Calculated properties

In the lab, K2Se (Fm-3m) shows a volume of 37.69 Å³/atom (diffraction). Within DFT (PBEsol), antifluorite potassium selenide is found to have a V/N of 36.4 Å3/atom.

BaCaZnP2 [Cmc21] was studied in r²SCAN, with polar phonons by Feynman's polaron, where its effective mass of the large electron polaron equals 0.391 m0.

Within hybrid DFT (HSE06), RbTlO2 [R-3m] is found to have a magnetic moment per atom of 0.00 Bohr magnetons per atom.

HfMoC [P3m1] was studied in PET-OMat-S (machine-learned potential), where its formation energy equals -0.46 eV per atom.